According to PBEsol, Hg (quicksilver) (P6/mmm) has a volume of 24.3 Å³ per atom. When Hg (P21/c) is measured, the volume is 45.13 Å³/atom (diffraction). At the LDA level, cristobalite-type boron arsenate (at p = 5 GPa) shows a volume of 10.3 Å³ per atom. When BAsO4 (I-4) at ambient pressure is measured, the volume is 11.26 Å³/atom (diffraction). According to r2SCAN+rVV10, In2HfS5 (P-3m1) has a volume of 23.5 Å³ per atom. At the PBEsol level, MoCoP (P4/nmm) shows a volume of 11.9 Å³ per atom. At the PBEsol level, TaMo3 (Cmmm) shows a volume of 15.8 Å³ per atom. At the PBE level, K4SnTe4 (P-42_1c) shows a volume of 44.3 Å³ per atom. At the r2SCAN level, Sr2Nb2O7 (strontium pyroniobate) (Imma) shows a volume of 13.8 Å³ per atom. When Sr2Nb2O7 (Cmc21) is measured, the volume is 13.58 Å³/atom (diffraction). According to PBE, B2NP (P3m1) (+1.5% biaxial strain in the (0001) plane) has a volume of 9.1 Å³ per atom.